First-principles data

A random solid solution of (Ba<sub>0.65</sub>Ca<sub>0.35</sub>)<sub>2</sub>CuO<sub>3</sub> in Immm was studied in r²SCAN, where its V/N equals 15.5 Å³ per atom. Within r²SCAN, monoclinic Al<sub>7</sub>Co<sub>2</sub>Mn<sub>2</sub> in C2/m is found to have a V/N of 13.6 Å³ per atom. rhombohedral ordered In<sub>0.5</sub>Ga<sub>1.5</sub>O<sub>3</sub> in R-3 was studied in PET-MAD-S 1.6 (machine-learned potential), where its V/N equals 11.0 Å³ per atom. monoclinic niobium tetrachloride (NbCl<sub>4</sub>) in C2/m was studied in r2SCAN+rVV10, where its V/N equals 24.3 Å³ per atom. When it is measured, the volume is 24.57 Å³/atom (diffraction). RbBe4P3 in P4/mmm was studied in r²SCAN, where its V/N equals 16.3 Å³ per atom. Within optB86b-vdW, rhombohedral InBi<sub>2</sub>Te<sub>4</sub> in R-3m is found to have a V/N of 33.2 Å³ per atom. Within r2SCAN+rVV10, orthorhombic SnMnBa<sub>2</sub>Se<sub>5</sub> in Cmc2<sub>1</sub> is found to have a V/N of 28.7 Å³ per atom. orthorhombic HfScLuC<sub>2</sub> in Imm2 was studied in PET-MAD-S 1.6 (machine-learned potential), where its V/N equals 16.0 Å³ per atom. Within PET-OMAD-S (machine-learned potential), Sn3Hg3Se2Te4 in Cm is found to have a V/N of 27.3 Å³ per atom. rhombohedral Ca<sub>2</sub>PCl in R-3m was studied in LDA, where its V/N equals 23.3 Å³ per atom. Within MS1, tetragonal ordered Ba<sub>0.5</sub>Sr<sub>0.5</sub>F<sub>2</sub> in P4/mmm is found to have a V/N of 18.3 Å³ per atom. tetragonal AlFe<sub>3</sub>V<sub>2</sub> in P4/mmm was studied in GGA-PBEsol, where its V/N equals 11.3 Å³ per atom.